DFT results

O3 Sr1 V1 (space group R$\bar{3}$m) by r2SCAN -> shear modulus 81 GPa, E 209 GPa [measured: O3 Sr1 V1 (Pm-3m): shear modulus = 90 GPa, Young's modulus = 224 GPa]
kotulskite (PdTe) (space group P63/mmc) by r2SCAN -> shear modulus 20 GPa, E 56 GPa
O4 Te1 Zn1 (space group P2/c) by r2SCAN -> shear modulus 67.2 GPa, E 175 GPa, Poisson ratio 0.30, ρ 6.38 g/cm^3, inverse volume compressibility 139 GPa, universal anisotropy index A^U 0.40
Mg1 Se4 Ta2 (space group Pnnm) by r2SCAN -> shear modulus 51 GPa, E 127 GPa
Sr2LaZn6 (space group P6/mmm) by r2SCAN -> shear modulus 16.7 GPa, E 44.6 GPa, Poisson ratio 0.34, ρ 5.37 g/cm^3, inverse volume compressibility 43.8 GPa, universal anisotropy index A^U 0.19
Y2Mn2O7 (space group Fd-3m) by r²SCAN+U -> shear modulus 121 GPa, E 303 GPa
As2 Fe2 H2 O8 Zn1 (space group C2/m) by r²SCAN+U -> shear modulus 22 GPa, E 57 GPa
Ag8 Sc1 (space group I4/mmm) by r2SCAN -> shear modulus 26.5 GPa, E 73.1 GPa, Poisson ratio 0.38, ρ 9.46 g/cm^3, inverse volume compressibility 99.7 GPa, universal anisotropy index A^U 2.0
Al11 W4 (space group P$\bar{1}$) by r2SCAN -> shear modulus 81.6 GPa, E 205 GPa, Poisson ratio 0.26, ρ 7.26 g/cm^3, inverse volume compressibility 140 GPa, universal anisotropy index A^U 1.1
Ni1 Rh2 Y3 (space group P$\bar{3}$m1) by r2SCAN -> shear modulus 38.6 GPa, E 103 GPa, Poisson ratio 0.34, ρ 7.45 g/cm^3, inverse volume compressibility 105 GPa
MnFe14Ge (space group Cmmm) by r2SCAN -> shear modulus 63 GPa
F6 Li2 V1 (space group R$\bar{3}$) by r²SCAN+rVV10 -> shear modulus 17 GPa, E 44 GPa
Au1 Hf4 In1 N2 (space group P$\bar{6}$m2) by r2SCAN -> shear modulus 96.6 GPa, E 244 GPa, Poisson ratio 0.26, ρ 13.4 g/cm^3, inverse volume compressibility 171 GPa, universal anisotropy index A^U 0.02
C3H8O6P2Zn (space group P21/c) by r²SCAN+rVV10 -> shear modulus 13.7 GPa, E 35.2 GPa, Poisson ratio 0.29, ρ 2.34 g/cm^3, inverse volume compressibility 24.1 GPa, universal anisotropy index A^U 1.9
Sc3AuC2 (space group P63/mmc) by r2SCAN -> shear modulus 59.6 GPa, E 152 GPa, Poisson ratio 0.28, ρ 6.31 g/cm^3, inverse volume compressibility 113 GPa, universal anisotropy index A^U 0.15
B2 Fe1 O4 (space group P$\bar{1}$) by r²SCAN+U -> shear modulus 88 GPa, E 226 GPa
Ag3 Au2 Zn2 (space group Immm) by r2SCAN -> shear modulus 26.5 GPa, E 73.6 GPa, Poisson ratio 0.39, ρ 12.1 g/cm^3, inverse volume compressibility 109 GPa, universal anisotropy index A^U 1.1
La3Au3Bi4 (space group I-43d) by r²SCAN+rVV10 -> shear modulus 38.6 GPa, E 98.8 GPa, Poisson ratio 0.28, ρ 11.1 g/cm^3, inverse volume compressibility 74.5 GPa, universal anisotropy index A^U 0.03
Zr4RhSi (space group I422) by r2SCAN -> shear modulus 36.8 GPa, E 101 GPa, Poisson ratio 0.37, ρ 7.04 g/cm^3, inverse volume compressibility 132 GPa, universal anisotropy index A^U 0.53
K7 O24 S6 Ta1 (space group R$\bar{3}$) by r2SCAN -> shear modulus 14.8 GPa, E 37.6 GPa, Poisson ratio 0.27, ρ 2.76 g/cm^3, inverse volume compressibility 27.0 GPa, universal anisotropy index A^U 0.98
Fe1 Ir1 O5 (space group P$\bar{1}$) by r²SCAN+U -> shear modulus 65.8 GPa, E 160 GPa, Poisson ratio 0.22, ρ 6.86 g/cm^3, inverse volume compressibility 90.2 GPa, universal anisotropy index A^U 1.1
Cd1 La1 Tl1 (space group P6$_3$/mmc) by r2SCAN -> shear modulus 33 GPa, E 82 GPa
Co5 Ga1 Ti4 (space group P4/mmm) by r2SCAN -> shear modulus 92.5 GPa, E 234 GPa, Poisson ratio 0.26, ρ 7.10 g/cm^3, inverse volume compressibility 164 GPa, universal anisotropy index A^U 0.03
double perovskite Ba$_2$CaIrO$_6$ by r2SCAN -> shear modulus 66 GPa, E 168 GPa
Ag1 As1 O5 Ti1 (space group C2/c) by r2SCAN -> shear modulus 44.0 GPa, E 116 GPa, Poisson ratio 0.32, ρ 5.23 g/cm^3, inverse volume compressibility 103 GPa, universal anisotropy index A^U 1.9
Ge10 Ho5 Os4 (space group P4/mbm) by r2SCAN -> shear modulus 52.8 GPa, E 139 GPa, Poisson ratio 0.32, ρ 10.6 g/cm^3, inverse volume compressibility 129 GPa, universal anisotropy index A^U 0.37
Al3 Cu1 Hf3 Pd2 (space group P$\bar{6}$2m) by r2SCAN -> shear modulus 53.2 GPa, E 143 GPa, Poisson ratio 0.34, ρ 9.74 g/cm^3, inverse volume compressibility 147 GPa, universal anisotropy index A^U 6.5
Co2 Ga1 Y1 (space group Pmma) by r2SCAN -> shear modulus 49 GPa
As1 Pt2 Sb1 (space group P3m1) by r2SCAN -> shear modulus 24.6 GPa, E 68.9 GPa, Poisson ratio 0.40, ρ 11.4 g/cm^3, inverse volume compressibility 113 GPa, universal anisotropy index A^U 1.6
Mn4 Si2 Y1 (space group Cmmm) by r2SCAN -> shear modulus 80.2 GPa, E 188 GPa, Poisson ratio 0.17, ρ 5.56 g/cm^3, inverse volume compressibility 96.1 GPa, universal anisotropy index A^U 0.47
Al1 Pd1 Ti6 (space group C2/m) by r2SCAN -> shear modulus 47.6 GPa, E 125 GPa, Poisson ratio 0.32, ρ 5.29 g/cm^3, inverse volume compressibility 115 GPa, universal anisotropy index A^U 0.39
C2 Sc1 Ti1 (space group P6$_3$/mmc) by r2SCAN -> shear modulus 142 GPa, E 343 GPa, Poisson ratio 0.21, ρ 4.27 g/cm^3, inverse volume compressibility 196 GPa, universal anisotropy index A^U 0.04